Simulation summary

Q: What does r2SCAN give for fcc iridium?
A: The majority-minus-minority spin polarisation of the current is 0.00 %, the smallest principal value of the plasma frequency tensor is 10.85 eV, the maximum plasma frequency over all directions is 10.85 eV, the product of bulk resistivity and electron mean free path is 3.7 10⁻¹⁶ Ω m², the ρ × λ (best axis) is 3.7 10⁻¹⁶ Ω m² and the resistivity × electron MFP, worst axis is 3.7 10⁻¹⁶ Ω m².
In the lab, Ir (Fm-3m) shows a product of resistivity and mean free path of 3.8 10⁻¹⁶ Ω m² (film, 295 K, by Fuchs' model, Fuchs-Sondheimer fit of resistivity against thickness).

Q: What does r2SCAN with HSE06 band edges give for P on Ge's site in AgGeSiP3 [Cm] (in the growth that favours it most)?
A: The formation energy with the Fermi level at midgap is 1.18 eV.

Task: estimate the r2SCAN result for K2PbZr3O8 [R3m, no. 160].
Answer: volume per atom 16.9 Å3/atom

Q: What does PET-MAD-S 1.6 (machine-learned potential) give for BaSr3Te4 [Cmmm]?
A: The frequency of the lowest Γ-point optical mode (negative values denote imaginary frequencies) is 44.75 cm⁻¹.

Task: estimate the PBEsol result for BeMgZn2S4 [P-42m].
Answer: frequency of the lowest Γ-point optical mode (negative values denote imaginary frequencies) 90.26 cm⁻¹, direction-averaged optical dielectric constant 5.420, direction-averaged n(0) 2.328 and birefringence n_∥ − n_⊥ relative to the optic axis 0.000

Q: What does r2SCAN give for TmAgPb [P-62m, no. 189]?
A: The Ag–Pb nearest-neighbor distance is 2.85 Å and the Tm–Pb nearest-neighbor distance is 3.15 Å.

Task: estimate the r2SCAN result for Ba2Sr6Ir [Fm-3m, no. 225].
Answer: N(E_F) with SOC 0.80 per eV per atom

Task: estimate the r2SCAN+SOC result for Bi3AsS6 [P21/m, no. 11] (remark: The undoped crystal's own electrons and holes change the coefficient by 10 μV/K or more up to 10¹⁸ per cm³ at 600 K and up to 10²⁰ at 900 K, and the second set's often at heavier doping and lower temperature too. Those values, of which some even have their sign reversed, hang on the gap, and on giving electrons and holes the same relaxation time. r2SCAN usually makes a gap too narrow. HSE06 gives these bands a gap of 0.95 eV).
Answer: Seebeck coefficient α at 600 K without doping -361 uV/K and Seebeck coefficient α at 900 K without doping -247 uV/K

Q: What does r2SCAN give for a germanium-on-magnesium substitution (6-fold site) in Mg3Nb6O11 [P-3m1, no. 164] (1 of 6 replaced)?
A: The substitution energy E_sub is 5.30 eV.

Q: What does r2SCAN give for Ni7PdSi8 [P-1] (at 300 K) (remark: metallic, and in good metals electrons carry most of the heat; the lattice part leaves out scattering by electrons, so may be too high)?
A: The lattice thermal conductivity (k_L) is 6.4 W/(m K), the isotopically pure κ_ph is 6.5 W/(m K), the lattice thermal conductivity of a polycrystal with 100 nm grains is 4.1 W/(m K), the phononic thermal diffusivity is 2.2 mm²/s, the isochoric heat capacity per unit volume is 2.95 MJ/(m³ K) and the heat-capacity-weighted anharmonic linewidth (% of frequency) is 1.2.

Q: What does r2SCAN give for Y5Si4 [P21/c, no. 14]?
A: The magnetisation μ_0M is 0.068 T and the electron spin polarisation at ε_F is 21 %.

Task: estimate the evGW@r2SCAN result for HfSeTe [I212121, no. 24].
Answer: computed band gap 2.82 eV

Q: What does r2SCAN shifted to the HSE06 gap give for CuAlGeS4 [I-4, no. 82]?
A: The photon energy at which the direct absorption coefficient reaches 1 μm⁻¹ is 3.07 eV, the computed E_onset − E_g is 0.13 eV, the photon energy at which the direct absorption coefficient reaches 10 μm⁻¹ is 3.22 eV, the direct absorption coefficient at 589 nm is 0.00 per μm and the photovoltaic efficiency limit of a 0.5 μm film from direct optical transitions is 3.7 %.

Q: What does r2SCAN+rVV10 give for the (101) surface of Ba2ZnN2 [I4/mmm]?
A: The surface energy σ is 0.74 J/m^2.

Q: What does HSE06 give for a neutral vanadium-on-silver antisite defect in KAg2VO4 [I-42m, no. 121] (simulation box of 32 atoms)?
A: The computed energy of the lowest unoccupied state relative to the highest occupied state is 0.000 eV, the net spin magnetization integrated over the cell is 4 μB and the largest local magnetic moment (spin contribution) is 1.613 μB.

Task: estimate the r2SCAN result for Hf2Pd3Au3 [R32, no. 155].
Answer: hafnium electric field gradient (EFG) asymmetry parameter 0.00, principal EFG component V_zz at the Pd site -7.57 ×10²¹ V/m² and palladium electric field gradient (EFG) asymmetry parameter 0.05

Q: What does r2SCAN shifted to the HSE06 gap give for BaSr2Sn3O9 [C2]?
A: The principal refractive index at 589 nm (axis inclined 13° to c) is 1.99, the RI at 589 nm (vibration direction 13° from a) is 1.99 and the real part of the refractive index for E ∥ b at 589 nm is 2.00.

Task: estimate the HSE06+BSE result for Ca2Si3GeO10 [P-1, no. 2].
Answer: exciton binding energy (lowest direct state) 0.888 eV and 589 nm refractive index with excitonic contributions included 1.850

Task: estimate the r2SCAN result for Ba2SrIn [I-4, no. 82].
Answer: average QTAIM charge of Ba 0.80 e, average QTAIM charge of Sr 0.84 e and average QTAIM charge of In -2.44 e

Q: What does r2SCAN on a learned potential's paths give for oxygen diffusion via vacancies in thoreaulite (SnTa2O6) (ion charge: -2, path: the easiest)?
A: The E_mig is 1.10 eV.

Task: estimate the r2SCAN+rVV10 with HSE06 band edges result for rhombohedral InGaZnO4(11-20)/tetragonal BaTe3(100).
Answer: hole barrier from InGaZnO4 into BaTe3 -2.05 eV and electron barrier from BaTe3 into InGaZnO4 -0.45 eV

Q: What does SevenNet-0 (machine-learned potential) give for PbCu2O3 [P2/m, no. 10]?
A: The highest phonon frequency at q = 0 for the cell used in the calculation is 508.9 cm⁻¹.

Q: What does r2SCAN+rVV10 give for Ba2Ca3Sb4 [P21/c, no. 14]?
A: The volume per atom is 33.8 Å3/atom.

Task: estimate the r2SCAN result for In5Sn4Bi [P4/mmm].
Answer: In–Sn nearest-neighbor distance 3.28 Å and In–Bi nearest-neighbor distance 3.42 Å